Calculated properties

With r²SCAN, we obtain for tetragonal VFe3Se4 (P-4) an elastic constant (C16) of -1.2 GPa.

With HSE06 with r2SCAN's spin-orbit shift, we obtain for the 2D heterostructure SnSe/GaSe a calculated lower sheet's gap of 2.983 eV and a calculated upper sheet's gap of 1.510 eV.

Calculations on the monoclinic BiKP2S7 (110) surface (P2_1/c) (terminated by S over S, from the bulk band edges) with HSE06 yield a surface ionization energy of 6.61 eV.

Calculations on orthorhombic Hg3Cs2S4 (Ibam) with vdW-DF2 yield a volume of 33.3 Å³/atom. Experimentally, Hg3Cs2S4 (Ibam) has a volume of 29.19 Å³/atom (293 K, diffraction).

Calculations on tetragonal AlCaSr2 (P4/mmm) with r²SCAN yield a permittivity at 633 nm (ε1) of -7.6 and a permittivity at 633 nm (ε2) of 5.3.

With HSE06 with spin–orbit coupling, we obtain for n-type carriers in triclinic VLa2LiO6 (P-1) (remark: The electrons are so heavy that they may hop rather than move in bands, which the calculation assumes) a Seebeck coefficient at 300 K (doping 1e+18 per cm³) of -776 μV/K, a Seebeck coefficient at 300 K (doping 1e+19 per cm³) of -578 μV/K, a Seebeck coefficient at 300 K (doping 1e+20 per cm³) of -379 μV/K and a Seebeck coefficient at 300 K (doping 1e+21 per cm³) of -180 μV/K.

With r²SCAN, we obtain for orthorhombic Pt3Ru3Ta2 (Pmmm) a unscreened plasma energy of free electrons of 4.89 eV, a least unscreened plasma energy over polarisations of 3.90 eV, a lowest plasmon of 13.79 eV, a sunlight absorbed by an opaque piece of 40 %, a daylight through a 10 nm film of 9 % and a width of hyperbolic range of 0.00 eV.

With r²SCAN, we obtain for orthorhombic NiZnSc4Mg4 (Cmmm) (remark: without LO-TO splitting) a top optical phonon of 269 cm-1.